{"compound": "ZrW2Mo3N6", "space_group": "P312", "method": "GGA-PBEsol", "mean atomic volume [Å³ per atom]": 10.2}
{"compound": "La2NiCu2", "space_group": "C2/m", "method": "r²SCAN", "mean atomic volume [Å³ per atom]": 21.9}
{"compound": "Mo6PtCu", "space_group": "Pm-3", "method": "EAM (force field)", "mean atomic volume [Å³ per atom]": 15.7}
{"compound": "AlN", "space_group": "F-43m", "measured": "AlN (P63mc): volume 10.43 Å³/atom (diffraction)", "method": "r2SCAN+D4", "mean atomic volume [Å³ per atom]": 10.3}
{"compound": "C16H12I2MnN8", "space_group": "C2/c", "method": "r2SCAN+rVV10", "mean atomic volume [Å³ per atom]": 12.3}
{"compound": "HfNbCoSi2", "space_group": "C2/m", "system": "-3% biaxial strain in the (010) plane", "method": "HSE", "mean atomic volume [Å³ per atom]": 14.1}
{"compound": "V3PtN", "space_group": "Pm-3m", "method": "r²SCAN", "mean atomic volume [Å³ per atom]": 12.2}
{"compound": "LaFI2", "space_group": "P63/mmc", "method": "PBEsol+D3(BJ)", "mean atomic volume [Å³ per atom]": 28.1}
{"compound": "RbBa2P5O15", "space_group": "Pc", "measured": "volume 14.94 Å³/atom (173 K, diffraction)", "method": "revPBE", "mean atomic volume [Å³ per atom]": 16.7}
{"compound": "Na2Pb2S3", "space_group": "C2/m", "method": "HSE", "mean atomic volume [Å³ per atom]": 28.9}
{"compound": "Ga3NP2", "space_group": "I-4m2", "method": "CHGNet 0.3.0+D3(BJ) (machine-learned potential)", "mean atomic volume [Å³ per atom]": 16.9}
{"compound": "PbSi3Ge8", "space_group": "P1", "method": "HSE", "mean atomic volume [Å³ per atom]": 23.3}
{"compound": "TiTa4Nb4", "space_group": "I4/mmm", "method": "r2SCAN+rVV10", "mean atomic volume [Å³ per atom]": 17.8}
{"compound": "Os2Al3", "space_group": "I4/mmm", "method": "r²SCAN", "mean atomic volume [Å³ per atom]": 13.7}
{"compound": "PdPtB2", "space_group": "I-4m2", "system": "at 4.5 GPa", "method": "r2SCAN-L", "mean atomic volume [Å³ per atom]": 13.4}
{"compound": "Ta", "space_group": "Pm-3n", "measured": "Ta (P-421m): volume 18.44 Å³/atom (295 K, diffraction)", "method": "r²SCAN", "mean atomic volume [Å³ per atom]": 18.5}
{"compound": "Ba2BiCmO6", "space_group": "P21/c", "method": "r²SCAN", "mean atomic volume [Å³ per atom]": 16.5}
{"compound": "Ca2MnSe3", "space_group": "Pnma", "method": "r²SCAN", "mean atomic volume [Å³ per atom]": 24.7}
{"compound": "NbWSSe3", "space_group": "P3m1", "system": "biaxially strained by -1.6% in the (0001) plane", "method": "rVV10", "mean atomic volume [Å³ per atom]": 20.9}
{"compound": "IrNiCu3Al5", "space_group": "Cm", "method": "GGA-PBEsol", "mean atomic volume [Å³ per atom]": 13.7}
{"compound": "Rb2AuBr", "space_group": "R3m", "method": "GGA-PBEsol", "mean atomic volume [Å³ per atom]": 40.3}
{"compound": "Y6CS2", "space_group": "C2/m", "method": "r2SCAN+rVV10", "mean atomic volume [Å³ per atom]": 24.9}
{"compound": "Hf2NiSi2", "space_group": "C2/m", "method": "HSE", "mean atomic volume [Å³ per atom]": 15.5}
{"compound": "Ag6In2Al", "space_group": "C2/c", "method": "r²SCAN", "mean atomic volume [Å³ per atom]": 18.4}
{"compound": "Mn5FeCo6", "space_group": "Cmmm", "method": "MEAM (force field)", "mean atomic volume [Å³ per atom]": 11.4}
{"compound": "Rb3AgAu3", "space_group": "Imm2", "method": "r2SCAN+rVV10", "mean atomic volume [Å³ per atom]": 32.9}
{"compound": "Li6Si2O7", "space_group": "P-421m", "measured": "volume 9.68 Å³/atom (diffraction)", "method": "r2SCAN+rVV10", "mean atomic volume [Å³ per atom]": 9.4}
{"compound": "Pt4Ni3", "space_group": "R3", "system": "nonmagnetic calculation", "method": "r²SCAN", "mean atomic volume [Å³ per atom]": 13.4}
{"compound": "Y2CoNi3As4", "space_group": "P-4m2", "method": "r²SCAN", "mean atomic volume [Å³ per atom]": 15.9}
{"compound": "Cd2Zn3S3Se2", "space_group": "R3m", "method": "GGA-PBEsol", "mean atomic volume [Å³ per atom]": 22.5}
{"compound": "CrSnF7", "space_group": "Imma", "method": "r²SCAN", "mean atomic volume [Å³ per atom]": 15.0}
{"compound": "Mn7Ge2Sb16", "space_group": "R-3", "method": "r²SCAN", "mean atomic volume [Å³ per atom]": 25.2}